Calculated properties

monoclinic Y3Gd2CaNaO5Br2Cl4 (space group Cm) by HSE06 hybrid DFT => theoretical band gap 0.9 eV
hexagonal calcium zinc oxysulfide (CaZnOS) (space group P6_3mc) by SCAN0 => theoretical smallest direct gap 5.067 eV [experimental value: optical gap = 4.5 eV (the peak of the host exciton's band, not its onset, at 10 K, by luminescence excitation spectroscopy, on a powder)]
As4Te3 (space group R-3m) by r2SCAN+rVV10 => volume 26 Å³ per atom
orthorhombic yttrium platinum aluminum germanide YPtAlGe (space group Cmcm), -1.5% biaxial strain in the (001) plane by BEEF-vdW => density of states within about 0.2 eV of the Fermi level 0.474 states/eV per atom, energy relative to the unstrained cell 4.454 meV/atom, mean in-plane stress, positive in tension -2.443 GPa